Computed values

| compound | space group | case | functional | remark | result | experiment |
|---|---|---|---|---|---|---|
| Ba2Au4AlSn3 | P-4m2 | - | r2SCAN | - | DOS at E_F 0.41 per eV per atom | - |
| Co2FeGa | No. 123 | - | r2SCAN | - | net magnetic moment μ 0.0 μB/atom | Co2FeGa (Fm-3m): saturation moment per atom 1.292 μB |
| YbClF | No. 129 | free holes | r2SCAN + SOC | The undoped crystal's own electrons and holes change the coefficient by 10 μV/K or more up to 10¹⁹ per cm³ at 300 K, up to 10²¹ at 600 K and up to 10²¹ at 900 K, and the second set's often at heavier doping and lower temperature too. Those values, of which some even have their sign reversed, hang on the gap, and on giving electrons and holes the same relaxation time. r2SCAN usually makes a gap too narrow. HSE06 gives these bands a gap of 2.61 eV; The holes are so heavy that they may hop rather than move in bands, which the calculation assumes | highest power factor normalised by the relaxation time at room temperature 1.3 ×10¹⁰ W/(m K² s); highest power factor normalised by the relaxation time at 600 K 0.57 ×10¹⁰ W/(m K² s) | - |
| Rb2Te3 | Pnma | F on Te's site, site 4c at 0.24 0.25 0.78 | DD-RSH-CAM | - | (+/0) donor level above the valence band 0.55 eV; (+/0) donor level below the conduction band 1.08 eV; (0/-) acceptor level above the valence band 0.82 eV; (0/-) acceptor level below the conduction band 0.81 eV | - |
| KAs4O6Br | No. 191 | - | PBEsol | - | V/N 18 Å3/atom | volume 17.86 Å³/atom (diffraction) |
| CaCoZn3 | No. 63 | - | r2SCAN | - | shear modulus G 27.1 GPa; modulus of elasticity in tension 71.9 GPa; Poisson's ratio ν 0.33; ρ_calc 5.78 g cm⁻³; bulk modulus (K) 66.6 GPa; universal elastic anisotropy (A_U) 1.3 | - |
| KMgH3 | No. 221 | absolute temperature 600 K | r2SCAN | - | κ_L 5.4 W/mK; κ_L (isotopically pure) 5.6 W/mK; lattice thermal conductivity of a polycrystal with 100 nm grains 4.3 W/mK; phonon thermal diffusivity D_ph 2.0 mm²/s; isochoric heat capacity Cv 2.65 MJ/(m³ K); heat-capacity-weighted anharmonic linewidth-to-frequency ratio in percent 8.0 | - |
| Rb2CuCrS4 | No. 70 | - | r2SCAN + SOC | - | spin-only magnetisation 0.06 T | - |